Q: What does an estimate of Eu²⁺'s light (r²SCAN+U ΔSCF and a learned potential's force constants) give for palmierite-type tristrontium phosphate?
A: The estimated energy difference between the Eu(II) absorption and emission maxima is 0.40 eV and the estimated Eu²⁺ emission bandwidth at room temperature is 248 meV.

Q: What does an estimate of Eu²⁺'s light (r²SCAN+U ΔSCF and a learned potential's force constants) give for Al2 Se4 Sr1 (space group Cccm)?
A: The estimated energy difference between the Eu(II) absorption and emission maxima is 0.12 eV and the estimated Eu²⁺ emission bandwidth at room temperature is 136 meV.